Computed values

Q: What does r2SCAN give for NaPd2PtSi2 (Imm2)?
A: The imaginary part of the interband dielectric function at 0.5 eV is 30, the imaginary part of the interband dielectric function at 0.75 eV is 21, the imaginary part of the interband dielectric function at 1 eV is 27, the imaginary part of the interband dielectric function at 1.25 eV is 37, the imaginary part of the interband dielectric function at 1.5 eV is 27 and the imaginary part of the interband dielectric function at 2 eV is 15.

Q: What does r²SCAN+rVV10 give for a (10-11)-oriented surface of antarcticite (CaCl2·6H2O) (H termination above O (out of HO2), H and Cl, from the bulk band edges)?
A: The surface EA is 1.91 eV.

Q: What does r2SCAN give for Rh3Te2 on AlN (000-1)?
A: The interface energy per unit area is 2.12 J/m^2.

In the lab, BaWO4 (I41/a) shows a thermal conductivity of 2.32 W/(m K) (in the basal plane, at 323 K, by the laser flash method, on a single crystal) and a thermal conductivity of 2.26 W/(m K) (along c, at 323 K, by the laser flash method, on a single crystal).
Q: What does r2SCAN give for scheelite-type BaWO4 (I41/a) (at 300 K)?
A: The κ_lat (a axis) is 2.6 W m-1 K-1, the κL,b is 2.6 W m-1 K-1 and the lattice thermal conductivity along the c axis is 2.2 W m-1 K-1.

Q: What does r2SCAN give for a (10-11)-oriented surface of scandium polonide (P6_3/mmc)?
A: The surface energy per unit area is 0.64 J/m^2.

Task: estimate the HSE06 result for NaCdVO4 (Cmcm).
Answer: theoretical Eg^dir 4.53 eV and theoretical Eg (with SOC) 4.36 eV

Q: What does r2SCAN give for Ti2Co2Pt2ZnAl (P-4m2)?
A: The Pt–Al nearest-neighbor distance is 2.60 angstrom, the Ti–Pt nearest-neighbor distance is 2.60 angstrom, the Co–Zn nearest-neighbor distance is 2.62 angstrom and the Ti–Co nearest-neighbor distance is 2.62 angstrom.

Task: estimate the r²SCAN+rVV10 with HSE06 band edges result for N on O's site in Sn(IO3)4 (P-1) (site 2i at 0.21 0.06 0.2, in equilibrium with the phases into which the crystal would decompose).
Answer: charge-state +3 formation energy (EF at the VB maximum) 0.94 eV, charge-state +2 formation energy (EF at the VB maximum) 2.34 eV, charge-state 0 formation energy (EF at the VB maximum) 5.31 eV and charge-state -1 formation energy (EF at the VB maximum) 7.01 eV

Q: What does PBEsol give for BaMgAu2Ga2 (P-3m1)?
A: The average volume per atom is 22.3 Å³/atom.

Q: What does HSE06 give for Al on Si's site in hydrogenated amorphous silicon, with 10% H (mean over sites) (remark: this method missed its lab check in oxides; a learned potential made the glass; only 1 of 6 sites gave a value)?
A: The vertical charge transition level above the VBM, charge -1 to 0 is 0.46 eV and the vertical transition level (-1 → 0), depth below the conduction band minimum is 1.09 eV.

Q: What does r²SCAN+rVV10 give for C8H11Cl3CuN4O3 (P-1)?
A: The Vzz at the Cu nucleus is -11.5 ×10²¹ V/m², the asymmetry parameter η of the Cu EFG tensor is 0.54, the Cu quadrupolar coupling magnitude is 61.0 MHz and the highest pure quadrupole resonance frequency of copper is 32.0 MHz.

Task: estimate the r²SCAN shifted to the HSE06 gap result for CsCuAlF6 (Pnma).
Answer: refractive index n along [100] at λ = 589 nm 1.49, index of refraction for b-polarized light (589 nm) 1.44 and RI at 589 nm (along c) 1.45